formula  symmetry  system  method  result  measured
NaCl-type ScO  -  -  r²SCAN, harmonic  ratio of the lowest phonon gap's upper edge to its lower (1 if there is no gap) by r2SCAN 1.42; zero-point energy by r2SCAN 57.5 meV per atom; vibrational entropy at 298 K by r2SCAN 39.6 J/(mol K); harmonic heat capacity at 298 K by r2SCAN 40.8 J/(mol K)  -
In2Li3  R-3m, rhombohedral  -  PET-OMAD-S (machine-learned potential)  entropy at 298.15 K 160.90 J/(mol K)  -
L21 AlRu2Nb  -  P = 3 GPa  PET-OMAD-S (machine-learned potential)  lowest optical phonon at the zone centre (negative if imaginary) 211.1 cm⁻¹; mean linear thermal expansion coefficient at 300 K 6.143 10⁻⁶/K; mean Grüneisen parameter at 300 K 1.701; heat capacity at constant pressure at 300 K 90.64 J/(mol K); entropy at 298.15 K 100.28 J/(mol K)  -
SnZnTl2Se4  I-42m, tetragonal  -  PBEsol, harmonic  ratio of the lowest phonon gap's upper edge to its lower (1 if there is no gap) by PBEsol 1.12; zero-point energy by PBEsol 19.4 meV per atom; vibrational entropy at 298 K by PBEsol 388.8 J/(mol K)  -
AlTi2B6  R-3m, rhombohedral  -  PBEsol  mean linear thermal expansion coefficient at 300 K 5.837 10⁻⁶/K; mean Grüneisen parameter at 300 K 1.405; heat capacity at constant pressure at 300 K 135.45 J/(mol K); entropy at 298.15 K 89.784 J/(mol K)  -
AlB2-type YB2  P6/mmm  -  PET-OMAD-S (machine-learned potential)  lowest optical phonon at the zone centre (negative if imaginary) 349.3 cm⁻¹; mean linear thermal expansion coefficient at 300 K 7.386 10⁻⁶/K; thermal expansion coefficient across the c axis at 300 K 7.932 10⁻⁶/K; thermal expansion coefficient along the c axis at 300 K 6.293 10⁻⁶/K; mean Grüneisen parameter at 300 K 1.347; heat capacity at constant pressure at 300 K 54.57 J/(mol K)  linear thermal expansion coefficient 9.4 10⁻⁶/K (in the basal plane, 300 to 900 K), linear thermal expansion coefficient 8.5 10⁻⁶/K (AlB2 type, along c, 293 to 873 K)
chalcopyrite InAgTe2  -  element: Ag  PET-OMAD, harmonic (on a structure that the potential relaxed and DFT didn't)  ratio of the lowest phonon gap's upper edge to its lower (1 if there is no gap) by a learned potential 1.11; zero-point energy by a learned potential 19.3 meV per atom; vibrational entropy at 298 K by a learned potential 187.6 J/(mol K); harmonic heat capacity at 298 K by a learned potential 97.2 J/(mol K); mean frequency of Ag's vibrations by a learned potential 84 cm⁻¹; root-mean-square displacement of Ag along one axis at 298 K by a learned potential 0.167 Å  -
hcp Mg  P63/mmc  -  PBEsol  entropy at 298.15 K 31.47 J/(mol K)  standard entropy 32.7 J/(mol K) (298.15 K, evaluated compilation)
Pb2SnS3  P-3m1  -  PBEsol  entropy at 298.15 K 263.64 J/(mol K)  -
GaPtLi2  F-43m, cubic  -  PBEsol  lowest optical phonon at the zone centre (negative if imaginary) 154.8 cm⁻¹; mean linear thermal expansion coefficient at 300 K 15.61 10⁻⁶/K; mean Grüneisen parameter at 300 K 1.600; heat capacity at constant pressure at 300 K 89.76 J/(mol K); entropy at 298.15 K 113.60 J/(mol K)  -
Li2NiP2  I-4m2  -  PBEsol, harmonic  ratio of the lowest phonon gap's upper edge to its lower (1 if there is no gap) by PBEsol 1.39; zero-point energy by PBEsol 53.1 meV per atom; vibrational entropy at 298 K by PBEsol 113.0 J/(mol K)  -
AlRu2Mo  Fm-3m, cubic  -  PET-OMAD-S (machine-learned potential)  lowest optical phonon at the zone centre (negative if imaginary) 187.4 cm⁻¹; mean linear thermal expansion coefficient at 300 K 7.843 10⁻⁶/K; mean Grüneisen parameter at 300 K 2.158; heat capacity at constant pressure at 300 K 93.04 J/(mol K); entropy at 298.15 K 115.24 J/(mol K)  -
Heusler GaNi2Ti  Fm-3m, cubic  -  PBEsol  lowest optical phonon at the zone centre (negative if imaginary) 123.1 cm⁻¹; mean linear thermal expansion coefficient at 300 K 12.03 10⁻⁶/K; mean Grüneisen parameter at 300 K 2.074; heat capacity at constant pressure at 300 K 97.68 J/(mol K); entropy at 298.15 K 129.32 J/(mol K)  -
rock-salt PbTe  -  -  LDA  mean linear thermal expansion coefficient at 300 K 16.36 10⁻⁶/K; mean Grüneisen parameter at 300 K 1.906; heat capacity at constant pressure at 300 K 50.70 J/(mol K); entropy at 298.15 K 106.58 J/(mol K)  linear thermal expansion coefficient 19.8 10⁻⁶/K (298 K), Grüneisen parameter 2 (approximate value), heat capacity 50.5 J/(mol K) (298 K), standard entropy 110 J/(mol K) (298.15 K, evaluated compilation)
ZrKBO4  Pnma, orthorhombic  -  a learned potential, harmonic, at constant volume, on a structure that the potential relaxed and DFT didn't  harmonic heat capacity at 298 K by a learned potential 120.4 J/(mol K)  -
Co4NaS5  R-3m, rhombohedral  double counting: fixed, kelvin: 600  PBEsol+DMFT at 600 K with a fixed double counting  magnetic ions' share of the states at the poorer edge of the gap by DMFT, taken as 0 if there is no gap or a wide band sets it 0.0 %; electronic heat capacity coefficient by DMFT 59 mJ/(mol K²)  -